DFT results

β-Ga2O3 [C2/m] by r²SCAN => mean static relative permittivity ε_s 10.6, mean polar optical phonon energy 73 meV, mean phonon energy 50 meV; vs measured: static permittivity = 10 (approximate)
NaSm2IrO6 [P21/c] by r²SCAN => hole effective mass at 16° from the a* axis 5.4 m0, hole effective mass along [010] 12 m0, hole band mass in a direction inclined at 16° to [001] 16 m0
Ga₂(TeO₃)₃·3H₂O [No. 161] by r²SCAN => m*_DOS (electrons) 2.8 m0, N_C (300 K) 1.2e+20 per cm³, energy difference between the first and second conduction bands 0.15 eV, effective hole mass 8.9 m0, DOS effective mass m*_DOS (holes) 18 m0, valence-band effective DOS at room temperature 1.9e+21 per cm³
Cs₂TeI₄Cl₂ [No. 139] by r²SCAN+rVV10 => calculated E_g^dir 2.03 eV, calculated SOC-corrected band gap 1.48 eV
Fddd TiGe2(010) on Fm-3m CaSe(100), fit 2 by r²SCAN+rVV10 with HSE06 band edges (remark: this method failed a lab check: a barrier's change between two metals on one substrate) => Φ_Bn 0.919 eV, Φ_Bp 1.93 eV
LaCuZnP2 [P3m1] by HSE06 + SOC => Seebeck coefficient at zero doping and T = 300 K -71 μV K⁻¹, Seebeck coefficient at zero doping and T = 600 K -52 μV K⁻¹, Seebeck coefficient at zero doping and T = 900 K -30 μV K⁻¹
CdGa₄As₄S [No. 160] by r²SCAN => crystal density 5.17 g/cm³, energy above the lowest-energy combination of other phases 7 meV per atom, atomisation energy per atom 3.20 eV per atom
ordered MgTe₀.₅Se₀.₅ [No. 156], magnesium self-interstitial by HSE06 (remark: further charges may be stable) => charge-state transition level (+/2+) referenced to the VBM 1.97 eV, charge-state transition level (+/2+) under the CBM 0.69 eV
Ba2Ag2SeTeCl2 [P4mm] by HSE06 (remark: without LO-TO splitting) => top zone-centre optical mode 213 cm⁻¹
Hf–Lu–La–Si–O glass (17.9 at.% Hf, 10.8 at.% Lu, 4.3 at.% La, 2.9 at.% Si and 64.2 at.% O) by r²SCAN (remark: a learned potential made the glass) => ε(0) 16.587
WGeSi(101) [No. 129] by r²SCAN => specific surface energy 2.2 J/m²
TaNb2Mo [F-43m] by r²SCAN => 5d-projected electron count per Ta site in the occupied bands 3.9, barycentre of the filled part of the Ta 5d band referenced to the Fermi energy -1.80 eV, 4d-projected electron count per Nb site in the occupied bands 4.3, barycentre of the filled part of the Nb 4d band referenced to the Fermi energy -1.79 eV, 4d-projected electron count per Mo site in the occupied bands 5.3, barycentre of the filled part of the Mo 4d band referenced to the Fermi energy -1.89 eV
Cs₂CaEuBi₂ [No. 115], 300 K by r²SCAN+rVV10 => lattice contribution to the thermal conductivity 1.1 W/mK, monoisotopic lattice thermal conductivity 1.1 W/mK, phonon thermal conductivity for a grain size of 100 nm 0.77 W/mK, thermal diffusivity due to phonons 1.2 mm²/s, constant-volume volumetric heat capacity ρc_v 0.89 MJ/(m³ K), heat-capacity-weighted relative anharmonic linewidth (% of phonon frequency) 1.8
La₃ZrZn₄ [No. 123] by r²SCAN => volume dependence of the magnetic moment, ∂ln m/∂ln V 5.33, bulk modulus 56.4 GPa
BaSrMgSb₂ [No. 36] by r²SCAN and r²SCAN+rVV10 => highest longitudinal-optic (LO) polar mode frequency 261 cm⁻¹
RbAuPSe₂S [No. 12] by r²SCAN+rVV10 => enthalpy of formation -0.6 eV per atom
K₃Zn₂F₇ [No. 139], lithium replacing zinc by r²SCAN with HSE06 band edges (remark: further charges may be stable) => zero-phonon line for electron capture in charge state 0 4.99 eV, E_rel (e⁻ capture at q = 0) 1.56 eV, average phonon energy for electron capture in charge state 0 62 meV, Huang–Rhys factor S (lower bound, electron capture, q = 0) 25.2, classical barrier for electron capture by multiphonon emission at a center of charge 0 1.88 eV, emission peak energy for radiative electron capture in charge state 0 3.42 eV
ZnP2S6 [C2/c], S vacancy, site 8f at 0.13 0.29 0.1, in the growth that favours it most by r²SCAN with HSE06 band edges (remark: further charges may be stable) => defect formation energy of the +2 charge state for E_F at the valence band edge -0.46 eV, defect formation energy of the +1 charge state for E_F at the valence band edge 0.81 eV, defect formation energy of the 0 charge state for E_F at the valence band edge 1.27 eV
NpAm6O12 [R-3] by r²SCAN => effective hole mass parallel to the ab plane 8.4 m0, hole mass parallel to the c-axis 3.5 m0
BaSrRh₂N₂ [No. 115] by r²SCAN => bulk modulus B 103 GPa
CoTiF6 [R-3], at 300 K by r²SCAN+U => phonon frequency below which 50% of the heat is carried for a grain size of 100 nm 76 cm⁻¹, phonon frequency below which 90% of the heat is carried for a grain size of 100 nm 307 cm⁻¹
Zn₃CdHgSeTe₄ [No. 6], +1.5% axial strain in the [010] direction by HSE06 => calculated band gap 0.8 eV
MoN [No. 194] by r²SCAN => cell volume per atom 10 Å3/atom; vs measured: MoN (P63mc): volume = 10.01 Å³/atom (diffraction)
SrPtO₃ [No. 186], in the unit cell of SrNiO₃ by HSE06 => calculated lowest direct bandgap 2.197 eV